First-principles data

Task: estimate the PBEsol result for Y4FeGe8 [Pmm2].
Answer: density of states within about 0.4 eV of the Fermi level 0.561 states/eV per atom, spin polarisation near the Fermi level -9.04 % and largest spin moment on one atom 0.687 μB

Task: estimate the PBEsol result for FeBi2O6 [Pnnm] (at 5 GPa).
Answer: density of states within about 0.4 eV of the Fermi level 0.353 states/eV per atom, spin polarisation near the Fermi level -25.16 % and largest spin moment on one atom 1.583 μB

Task: estimate the r2SCAN result for neutral Pd on the Cu site (site 1 of 2) in Pd3Cu3Sn2 [Pmm2] (32-atom supercell).
Answer: density of states within about 0.4 eV of the Fermi level 0.346 states/eV per atom

Task: estimate the HSE06 result for TaNbRh4Al6 [I4/mmm].
Answer: density of states within about 0.4 eV of the Fermi level 0.275 states/eV per atom, highest zone-centre vibration of the computed cell 415.2 cm⁻¹ and energy of mixing from NbRh2Al3 and TaRh2Al3 in the P4/mmm structure 2.333 meV/atom

Q: What does TM give for a Li dopant on a Pd site in Ti6PdAu [Pm-3] (1 out of 4)?
A: The density of states within about 0.4 eV of the Fermi level is 1.247 states/eV per atom.

Q: What does MS-PBEl give for Hf4S5Se2Te [Cm] (remark: doubtful: the average over energy may be far from the value at the Fermi level itself, and can even change the other way)?
A: The density of states within about 0.4 eV of the Fermi level is 0.161 states/eV per atom.

Q: What does TASK give for Au substituting for Pd in VPd12 [Im-3] (1 in 24)?
A: The density of states within about 0.4 eV of the Fermi level is 1.120 states/eV per atom.

Task: estimate the r2SCAN result for InAlWS6 [P-31c].
Answer: density of states within about 0.4 eV of the Fermi level 0.222 states/eV per atom

Q: What does HSE06 give for Fe substituting for Mo in Mo4MnB2Si [Fmmm] (1 in 16) (remark: not the ground state)?
A: The density of states within about 0.4 eV of the Fermi level is 0.379 states/eV per atom, the spin polarisation near the Fermi level is 21.83 %, the net spin moment of the cell is 14.68 μB and the largest spin moment on one atom is 3.283 μB.

Task: estimate the r2SCAN result for an Au dopant on a Co site (site 5 of 6) in Ir3Co11 [P-6m2] (9.09% Au doping).
Answer: density of states within about 0.4 eV of the Fermi level 0.890 states/eV per atom, spin polarisation near the Fermi level -44.90 %, net spin moment of the cell 20.08 μB and largest spin moment on one atom 2.034 μB

Q: What does rev-vdW-DF2 give for a Hg dopant on an Al site in Pt2PdAl [P4/mbm] (1 out of 8)?
A: The density of states within about 0.4 eV of the Fermi level is 0.587 states/eV per atom.

Q: What does r2SCAN give for Ni4V2Ge5 [Ibam] (+2% axial strain along [100] at fixed cross-section)?
A: The density of states within about 0.4 eV of the Fermi level is 0.648 states/eV per atom, the energy relative to the unstrained cell is 4.223 meV/atom and the uniaxial stress, positive in tension is 4.829 GPa.

Task: estimate the r2SCAN result for a W dopant on a Nb site in Heusler NbRu2Al (1 out of 8).
Answer: density of states within about 0.4 eV of the Fermi level 0.250 states/eV per atom

Task: estimate the PBEsol result for TiWCo5IrAl4 [Pmmm].
Answer: density of states within about 0.4 eV of the Fermi level 0.636 states/eV per atom, spin polarisation near the Fermi level 3.60 % and largest spin moment on one atom 0.792 μB

Task: estimate the OFR2 result for RhPt3Sb8 [R-3].
Answer: density of states within about 0.4 eV of the Fermi level 0.385 states/eV per atom

Task: estimate the LDA result for trirutile WV2O6.
Answer: density of states within about 0.4 eV of the Fermi level 0.613 states/eV per atom, spin polarisation near the Fermi level 52.21 % and largest spin moment on one atom 1.618 μB
When it is measured, the ordered moment is 0.9 μB (for V, neutron powder diffraction).

Task: estimate the HSE12s+SOC result for Ti4ZrV3Ge4 [I-42m].
Answer: density of states within about 0.4 eV of the Fermi level 0.553 states/eV per atom

Task: estimate the HSE06 result for a La dopant on a vanadium site in L12 VPd3 (1 out of 8) (remark: doubtful: the run may have ended in a false, metastable or unconverged electronic or spin state).
Answer: density of states within about 0.4 eV of the Fermi level 0.560 states/eV per atom, spin polarisation near the Fermi level 32.01 %, net spin moment of the cell 14.23 μB and largest spin moment on one atom 2.324 μB

Task: estimate the HSE06 result for BaCuSn [P-6m2].
Answer: density of states within about 0.4 eV of the Fermi level 0.526 states/eV per atom

Q: What does LDA give for ordered La4Si0.5Ge2.5 [I-4] (remark: doubtful: the average over energy may be far from the value at the Fermi level itself, and can even change the other way)?
A: The density of states within about 0.4 eV of the Fermi level is 0.585 states/eV per atom.

Q: What does r2SCAN+SOC give for a Zr dopant on an Y site in Y2Au3Ga4Al [C222] (1 out of 6)?
A: The density of states within about 0.4 eV of the Fermi level is 0.328 states/eV per atom.

Q: What does PBEsol give for a Pb dopant on an As site in ScPd4As2 [P42/mnm] (1 out of 8)?
A: The density of states within about 0.4 eV of the Fermi level is 0.576 states/eV per atom.

Task: estimate the optPBE-vdW result for an In dopant on a Si site in LaCu2GeSi [I4mm] (1 out of 5).
Answer: density of states within about 0.4 eV of the Fermi level 0.327 states/eV per atom

Task: estimate the AM05 result for a Rh dopant on a Co site (site 2 of 2) in LaYCo4 [Pmmm] (1 out of 16).
Answer: density of states within about 0.4 eV of the Fermi level 1.043 states/eV per atom, spin polarisation near the Fermi level -50.23 %, net spin moment of the cell 10.39 μB and largest spin moment on one atom 0.852 μB

Task: estimate the r2SCAN+SOC result for a neutral Nb vacancy (next to 4 Nb and 4 Ta) in Ta3Nb8 [C2/m] (33-atom cell).
Answer: density of states within about 0.4 eV of the Fermi level 1.294 states/eV per atom

Q: What does SCAN+rVV10 give for Sn4S6SeTe [P3m1]?
A: The density of states within about 0.4 eV of the Fermi level is 0.162 states/eV per atom.

Q: What does PBEsol give for the neutral Ca vacancy in CaPd2P2 [P2/m] (30-atom supercell)?
A: The density of states within about 0.4 eV of the Fermi level is 0.400 states/eV per atom.

Task: estimate the SOGGA result for ruthenium dioxide [Pa-3].
Answer: density of states within about 0.4 eV of the Fermi level 0.523 states/eV per atom

Task: estimate the TPSS result for Ti3Cu2Al [P4/mmm].
Answer: density of states within about 0.4 eV of the Fermi level 1.065 states/eV per atom

Task: estimate the LDA result for a Ge dopant on a C site (site 3 of 3) in Zr2Ta3C5 [C2/m] (1 out of 15).
Answer: density of states within about 0.4 eV of the Fermi level 0.296 states/eV per atom

Q: What does optB88-vdW give for SrNiPdGaSi [P4/nmm] (1 + 1 superlattice)?
A: The density of states within about 0.4 eV of the Fermi level is 0.563 states/eV per atom.

Q: What does LDA give for ScMn2B6 [Immm] (alternating spin-up and spin-down (110) planes)?
A: The density of states within about 0.4 eV of the Fermi level is 0.492 states/eV per atom and the largest spin moment on one atom is 0.000 μB.